Simulation summary

Q: What does r²SCAN give for Ca2Pd2Au [Immm, No. 71]?
A: The net moment is 0.00 μB per atom.

Task: estimate the HSE06 with spin-orbit coupling result for Bi4CdTe7 [P-3m1].
Answer: excess of the least direct gap over the band gap by HSE06 with spin-orbit coupling 0.00 eV and narrowing of HSE06's band gap by spin-orbit coupling 0.82 eV

Experiment gives LaSi2 (I41/amd) a density of 5.17 g/cm³ (ThSi2 type).
Task: estimate the r²SCAN result for alpha-ThSi2-type LaSi2 [I41/amd].
Answer: density 4.93 g/cm³ and states at Fermi level 0.42 per eV per atom

Task: estimate the r²SCAN result for ScRu2Si2 [I4/mmm, No. 139].
Answer: density 6.43 g/cm³, cohesive energy 6.03 eV/atom and states at Fermi level 0.49 per eV per atom

When ZnO (P63mc) is measured, the shear modulus is 45.5 GPa (single crystal, 298 K) and the Young's modulus is 119 GPa (ceramic, 298 K, 0.5% porosity).
Q: What does GGA-PBE give for ZnO [F-43m]?
A: The shear modulus (Hill average) is 40.83 GPa, the Young's modulus (Hill average) is 110.9 GPa, the elastic constant C11 is 156.7 GPa, the elastic constant C12 is 116.2 GPa and the elastic constant C44 is 65.11 GPa.

Task: estimate the r²SCAN result for RuIr2S4 [C2/m, No. 12].
Answer: bulk modulus 141 GPa

Task: estimate the HSE result for YNiO3 [P21/c].
Answer: band gap by HSE06 1.09 eV

Task: estimate the r²SCAN result for Y6NiIn2 [Immm].
Answer: volume 27.9 Å³ per atom

Task: estimate the r²SCAN+rVV10 result for CaPtN [P-6m2, No. 187].
Answer: least plasma energy over polarisations 0.65 eV, share of sunlight that a flat surface absorbs 55 %, plasmonic quality −ε1/ε2 at 633 nm 0.76, reflectance at 633 nm 46 % and contrast of the reflectance between polarisations at 633 nm 74 points

Task: estimate the HSE06+D3 result for Hf3Se2S7 [P-1, No. 2].
Answer: net moment 0.00 μB per atom

Task: estimate the r²SCAN result for Na2CdO2 [P-1, No. 2].
Answer: volume 14.1 Å³ per atom

Q: What does r²SCAN give for cubic perovskite caesium calcium fluoride [Pm-3m, No. 221]?
A: The density is 4.14 g/cm³, the energy above competing phases is -11 meV/atom and the cohesive energy is 4.82 eV/atom.

Q: What does PET-MAD-S 1.6 (machine-learned potential) give for Zn2SeTe [P-4m2, No. 115] (at 2 GPa)?
A: The mean lattice thermal conductivity at 300 K is 17.84 W/(m K), the lattice thermal conductivity across the c axis at 300 K is 18.28 W/(m K), the lattice thermal conductivity along the c axis at 300 K is 16.97 W/(m K) and the mean lattice thermal conductivity at 300 K with a single isotope of each element is 18.70 W/(m K).

Q: What does r²SCAN+rVV10 give for a sheet of CrPCl?
A: The largest spin moment on one atom is 2.721 μB.

Q: What does PET-OMAD-S (machine-learned potential) give for TiNi2Al [Fm-3m, No. 225]?
A: The volume is 12.4 Å³ per atom.

Q: What does r²SCAN+rVV10 give for In on Sn's site in TlSnI3 [Pnma]?
A: The room-temperature width of the emission band is 0.41 eV and the defect's Huang-Rhys factor is 47.1.

In the lab, NaAlSe2 (C2/c) shows a volume of 24.88 Å³/atom (diffraction).
Q: What does HSE give for NaAlSe2 [I-42d, No. 122]?
A: The volume is 26.6 Å³ per atom.

Task: estimate the r²SCAN+rVV10 result for cesium magnesium triiodide [P6_3/mmc, No. 194].
Answer: net moment 0.00 μB per atom

Task: estimate the VASP (PBEsol) result for GaP with 10^16.8 zinc dopant atoms per cubic centimetre, synthesized at 1000 °C with the anion share set to 0.8.
Answer: log10 of the holes per cm³ 16.77, log10 of the solubility per cm³ 20.21 and supersaturation -1.30 eV

Q: What does GGA-PBEsol give for ZrTi3As2 [I4mm, No. 107]?
A: The net moment is 0.00 μB per atom.

Q: What does GGA-PBE give for Li2GaAlS4 [Pc]?
A: The calculated least direct gap is 3.41 eV.

Q: What does PW91 give for TiNbAlC [P-6m2, No. 187] (-1% biaxial strain in the (0001) plane)?
A: The density of states within about 0.2 eV of the Fermi level is 0.340 states/eV per atom.

As measured, CsScCl3 (P63/mmc) has a volume of 28.28 Å³/atom (diffraction).
Q: What does r²SCAN+rVV10 give for CsScCl3 [P6_3/mmc, No. 194]?
A: The volume is 27.8 Å³ per atom.

Q: What does r²SCAN give for LiScRh2 [Fm-3m, No. 225]?
A: The density is 7.42 g/cm³, the cohesive energy is 4.73 eV/atom and the states at Fermi level is 0.37 per eV per atom.